## tetragonal Mg4FeSTe4 (I-4, No. 82)
DFT-HSE06 results
remark: doubtful
calculated E_gap: 2.7 eV

## tetragonal TiTaSn (I4/mmm, No. 139)
DFT-r2SCAN results
calculated E_gap: 0.0 eV

## orthorhombic ordered Al0.8Ga0.2N (Immm, No. 71), -3.6% biaxial strain in the (001) plane, other dimensions held
WC results
calculated E_gap: 3.3 eV

## CuPd4Se (C2/m)
DFT-HSE06 results
calculated E_gap: 0.0 eV

## monoclinic Li2CeFeH8 (P2/m, No. 10)
DFT-HSE06 results
calculated E_gap: 1.5 eV

## triclinic C18H16CdN14O2 (P-1, No. 2)
DFT-HSE06 results
calculated E_gap: 4.3 eV

## rhombohedral BiInTe2 (R-3m, No. 166)
DFT-HSE06 results
calculated E_gap: 0.0 eV

## orthorhombic Ca2NiPtGa (Imm2, No. 44), at 3 GPa
DFT-r2SCAN results
calculated E_gap: 0.0 eV

## Heusler FeCo2Ga, at 4.5 GPa
PBEsol+SOC results
calculated E_gap: 0.0 eV
observed: FeCo2Ga (Fm-3m) at ambient pressure: band gap = 0 eV (metallic, no gap)

## trigonal SrZrTeO6 (P-31c, No. 163)
GW (G0W0@r2SCAN) results
calculated E_gap: 5.7 eV

## orthorhombic BaZrSe3 (barium zirconium selenide) (Pnma, No. 62)
DFT-HSE06 results
calculated E_gap: 1.0 eV

## triclinic C8H3ClO3 (P-1, No. 2)
DFT-HSE06 results
calculated E_gap: 3.6 eV

## monoclinic Nb2PdSe4S2 (C2/m, No. 12)
DFT-HSE06 results
calculated E_gap: 0.0 eV

## CeBi2MnO6 (R3)
DFT-HSE06 results
calculated E_gap: 2.6 eV

## tetragonal AgAl3In2Se8 (P-4, No. 81)
HSE12 results
calculated E_gap: 2.0 eV

## tetragonal ZrNbSn (I4/mmm, No. 139), +3% biaxial strain in the (110) plane, other dimensions held
DFT-HSE06 results
calculated E_gap: 0.0 eV

## orthorhombic Ag3PtF8 (C222, No. 21)
DFT-HSE06 results
calculated E_gap: 0.2 eV

## rhombohedral Cs3SbF6 (R3, No. 146)
DFT-HSE06 results
calculated E_gap: 5.9 eV

## V5GaGe2 (I4/mcm)
DFT-r2SCAN results
calculated E_gap: 0.0 eV

## Na3CoF7 (Cm)
DFT-HSE06 results
calculated E_gap: 2.1 eV

## monoclinic Ta2Pt4Ni3(001) (C2/m, No. 12), 22.6 Å film
HISS results
calculated E_gap: 0.0 eV

## C17H16N4 (Pc)
DFT-HSE06 results
calculated E_gap: 1.8 eV

## tetragonal SrCoF4 (I4/mcm, No. 140)
r2SCAN+U results
calculated E_gap: 4.0 eV

## cubic FeRhPtZn (F-43m, No. 216)
DFT-r2SCAN results
calculated E_gap: 0.0 eV

## rhombohedral Sn2O3H2 (R-3, No. 148)
DD-RSH-CAM results
calculated E_gap: 5.3 eV

## monoclinic KCuRhBr6 (C2, No. 5)
DFT-HSE06 results
calculated E_gap: 1.8 eV

## orthorhombic TcOF3 (P2_12_12_1, No. 19)
DFT-HSE06 results
calculated E_gap: 1.5 eV

## trigonal MgIrZnSi (P-3m1, No. 164)
DFT-r2SCAN results
calculated E_gap: 0.0 eV

## tetragonal RaFe2CmO5 (P4/mmm, No. 123)
DFT-HSE06 results
calculated E_gap: 0.2 eV

## Sr3SbBr3 (Pm-3m)
DFT-HSE06 results
calculated E_gap: 2.3 eV

## orthorhombic Y2CuInTe4 (Cmcm, No. 63)
DFT-HSE06 results
calculated E_gap: 0.8 eV

## monoclinic Ca7Hf12SnO32 (Cm, No. 8)
DFT-HSE06 results
calculated E_gap: 4.0 eV